Simulation summary

DFT-PBEsol predicts that Na3As-type Na$_3$Sb (P = 4 GPa) has a volume of 24.9 Å³ per atom. Experiment gives Na3Sb (P63/mmc) at ambient pressure a volume of 29.48 Å³/atom (diffraction).
DFT-r2SCAN gives Ce$_6$Pa$_4$O$_{19}$ (Cm) a nearest neighbours (Pa–O) of 2.17 Å and a nearest neighbours (Ce–O) of 2.35 Å.